| Formula | Symmetry | Theory | Result | measured |
|---|---|---|---|---|
| CH3NH3SnI3 | R3m | r2SCAN with spin-orbit coupling | r²SCAN spin-splitting energy ΔE at the VBM 2 meV; Rashba parameter at the VBM (r2SCAN) 0.46 eV Å; single-axis spin fraction at the valence band edge in r²SCAN 50 %; overall proportion of VBM spin polarization along one axis from r2SCAN 50 %; CBM split-off energy calculated with r²SCAN 0.451 eV | - |
| Bi₂Li | P4/mmm | r2SCAN+rVV10 | energy above the convex hull of competing phases 34 meV/atom; density of states at the Fermi level 0.36 per eV per atom | - |
| P₂SiZn | P4̄m2 | r²SCAN | mass per unit volume 3.42 g/cm^3; energy above the convex hull of competing phases 48 meV/atom; E_coh per atom 3.58 eV atom⁻¹ | P2SiZn (I-42d): density 3.39 g/cm³ (X-ray) |
| Li6YAlO6 | R3 | r²SCAN | average volume per atom 9.6 Å³ per atom | - |
| B₇Ir₆Nb₇ | P6̄ | GGA-PBE | mass per unit volume 12.46 g/cm^3; energy above the convex hull of competing phases 79 meV/atom; E_coh per atom 7.48 eV atom⁻¹; density of states at the Fermi level 0.52 per eV per atom | - |
| CoHfSi | Pnma | PBEsol+DMFT at 600 K with a fixed double counting | DMFT magnetic-ion character of the band-edge states (lesser of the two edge values, 0 if there is no gap or a broad band defines it) 0.0 %; DMFT average long-lived local moment per Co atom 0.2 μ_B | - |
| InPd₉ | I4/mmm | GGA-PBE | heat of formation -0.07 eV atom⁻¹ | Pd0.9In0.1 (alloy, Fm-3m): formation enthalpy -22.61 kJ/mol, or -0.2343 eV/atom (320 K, liquid-tin solution calorimetry) |
| Cl₁₀MgO₈Tb₈ | P3̄m1 | r²SCAN | heat of formation -3.31 eV atom⁻¹ | - |